First-principles data

Sr2MgCu4Si3 (P-4m2) was studied in DFT-r2SCAN, where its minimum Cu–Si interatomic distance equals 2.41 Å, its minimum Mg–Cu interatomic distance equals 2.54 Å and its minimum Sr–Cu interatomic distance equals 3.20 Å. Mg14ZnSb (P-6m2) was studied in DFT-r2SCAN, where its density of states at the Fermi level equals 0.34 per eV per atom. Ta on Ti's site in BaTiO3 (C2221) (site 4a at 0.03 0 0, in the growth that favours it most) was studied in r²SCAN with HSE06 band edges (remark: further charges may be stable), where its E_f(q = +1, EF = E_VBM) equals -3.13 eV. Within PBEsol+D3(BJ), Cs2Ca2PAs (P4mm) is found to have an atomic volume of 32.5 Å3/atom. Within r²SCAN+U, Ag3CrF8 (C222) is found to have an intraband plasma frequency of 0.35 eV, a Fermi velocity vF (rms) of 1.02 ×10⁵ m/s, a ρ0 × λ of 461 ×10⁻¹⁶ Ω m², a minimum plasma frequency of 0.12 eV, a Drude plasma energy (maximum over directions) of 0.49 eV and a ρ0λ along the best axis of 242 ×10⁻¹⁶ Ω m². YRhBi (P-62m) was studied in DFT-r2SCAN, where its resistivity–mean free path product along the worst axis equals 40.0 ×10⁻¹⁶ Ω m². Within DFT-HSE06, TlTaS3 (Pnma) is found to have an atomic volume of 24.2 Å3/atom. Measurements on it find a volume of 22.97 Å³/atom (diffraction). LaMnAgGe2 (I-4m2) was studied in DFT-r2SCAN, where its unscreened Drude plasma frequency ħω_p equals 3.40 eV, its minimum unscreened plasma energy over polarizations equals 3.34 eV, its energy of the lowest plasmon mode equals 13.94 eV, its interband absorption edge equals 0.31 eV, its αs (opaque sample) equals 50 % and its visible light transmittance of a 10 nm film equals 25 %. Within r²SCAN with spin–orbit coupling, electron carriers in Sc2Mo3Si4 (Pnma) (remark: The undoped crystal's own electrons and holes change the coefficient by 10 μV/K or more up to 10²¹ per cm³ at 300 K, up to 10²¹ at 600 K and up to 10²¹ at 900 K, and the second set's often at heavier doping and lower temperature too. Those values, of which some even have their sign reversed, hang on the overlap, and on giving electrons and holes the same relaxation time. HSE06 gives these bands no gap) is found to have a thermoelectric power at 300 K and a carrier density of 1e+18 cm⁻³ of 10 μV/K, a thermoelectric power at 300 K and a carrier density of 1e+19 cm⁻³ of 9 μV/K, a thermoelectric power at 300 K and a carrier density of 1e+20 cm⁻³ of -4 μV/K and a thermoelectric power at 300 K and a carrier density of 1e+21 cm⁻³ of -59 μV/K. Within DFT-r2SCAN, La2IrGa (P21/m) is found to have an elastic constant C44 of 14.7 GPa, an elastic constant C55 of 20.2 GPa, an elastic constant C66 of 19.3 GPa, an elastic constant C15 of 7.2 GPa, an elastic constant C25 of 3.9 GPa and an elastic constant C35 of 1.9 GPa. Within DFT-r2SCAN, Sr2MgPd4Si3 (P-4m2) is found to have an absolute value of the nuclear quadrupole coupling constant of magnesium of 5.19 MHz and a highest-frequency Mg NQR line of 1.56 MHz. The (010) face of cesium tetrafluoroantimonate(III) (Pbam) (top layer 2 F, then a half layer of Sb and 2 F, from the bulk band edges) was studied in DFT-HSE06, where its surface EA equals 1.91 eV. Within DFT-r2SCAN, a BaHgSn(11-24) slab (P63/mmc) (top layer BaHgSn, then BaHgSn) is found to have a WF of 3.44 eV. Within DFT-HSE06, the Mn 2p3/2 core level of MnPS3 (C2/m) is found to have a BE relative to the VBM of 638.15 eV. Within DFT-HSE06, the Se 3d5/2 core level of Zn4TeSe3 (P-43m) is found to have a BE relative to the VBM of 52.78 eV. Within r²SCAN+U, Sr2YbCu2O4Cl2 (I4/mmm) is found to have a net spin moment of 0.00 μB/atom.